Calculated properties

| Formula | Space group | System | Functional | Remark | Result | observed |
|---|---|---|---|---|---|---|
| ZrCu<sub>2</sub>BaS<sub>4</sub> | I222 | - | r²SCAN + SOC | - | valence-band spin splitting 0.00 meV; α (VB spin splitting) 0.09 eV Å; magnitude of the conduction-band spin splitting 27 meV | - |
| bilayer with CaI<sub>2</sub> on top of MoS<sub>2</sub> | - | - | r²SCAN+rVV10 | - | adhesion energy 11.5 meV/Å²; van der Waals gap 3.59 angstrom; interfacial dipole -0.0919 eV | - |
| chalcopyrite BeSiAs<sub>2</sub> | - | - | r2SCAN | - | highest-frequency As NQR line 70.2 MHz | - |
| ordered Zr<sub>0.25</sub>Ti<sub>0.75</sub>C | Pm-3m | - | optB88-vdW | - | formation energy per atom -0.94 eV/atom | - |
| Ag2SiS3 | Cc | holes | HSE06 + SOC | - | Seebeck coefficient at 900 K and a carrier concentration of 1e+18 cm⁻³ 801 μV K⁻¹; Seebeck coefficient at 900 K and a carrier concentration of 1e+19 cm⁻³ 602 μV K⁻¹; Seebeck coefficient at 900 K and a carrier concentration of 1e+20 cm⁻³ 404 μV K⁻¹; Seebeck coefficient at 900 K and a carrier concentration of 1e+21 cm⁻³ 204 μV K⁻¹ | - |
| DyPd2In | Fm-3m | - | r2SCAN | - | bulk modulus B<sub>0</sub> 116 GPa | - |
| Tl2LaYS4 | P2/m | - | r²SCAN+rVV10 shifted to the HSE06 gap | - | n(0) 2.56; clamped-ion dielectric permittivity ε(∞) 6.53; real refractive index (589 nm) 2.74; birefringence Δn at long wavelengths 0.048; optical anisotropy Δn (589 nm) 0.063; direct-transition absorption onset at α = 1 × 10⁴ cm⁻¹ 3.18 eV | - |
| NiPt | R-3m | on the lattice of RuPt | PBEsol | - | electronic DOS in a window of about ±0.2 eV centered on the Fermi energy 1.631 states/eV per atom; Fermi-surface average of v<sub>F</sub> 2.869 10⁵ m/s; spin polarisation of the electronic states near the Fermi level -68.56 %; largest on-site spin moment 0.848 μ_B | unstrained Ni0.5Pt0.5 (alloy, Fm-3m): ordered moment 0.28 μB (for Ni, magnetic diffuse neutron scattering) |
| amorphous In<sub>0.59</sub>Zn<sub>0.41</sub>O<sub>1.295</sub> | - | - | r²SCAN+rVV10 | a learned potential made the glass | Cahill-Watson-Pohl minimum thermal conductivity at T = 300 K 0.88 W m⁻¹ K⁻¹; high-temperature limit of the Cahill-Pohl minimum thermal conductivity 0.97 W m⁻¹ K⁻¹; P-wave velocity V<sub>P</sub> 4.88 km s⁻¹; transverse sound velocity v<sub>t</sub> 2.40 km s⁻¹ | - |
| SnFeLaSrO<sub>6</sub> | Pc | - | r²SCAN+U | - | largest on-site spin moment (sphere-integrated) 4.01 μ_B; min E(other magnetic orders) − min E(altermagnetic orders) -1.0 meV per magnetic atom | - |
| BiSc<sub>4</sub>AsTe<sub>2</sub> | P2/m | - | r2SCAN | - | bulk modulus B<sub>0</sub> 70 GPa | - |
| a-HfO<sub>2</sub> with a Co<sub>3</sub>Ti overlayer | - | - | r2SCAN | a learned potential made the glass; this method failed a lab check: effective work function on HfO₂ | WF_eff 4.074 eV | - |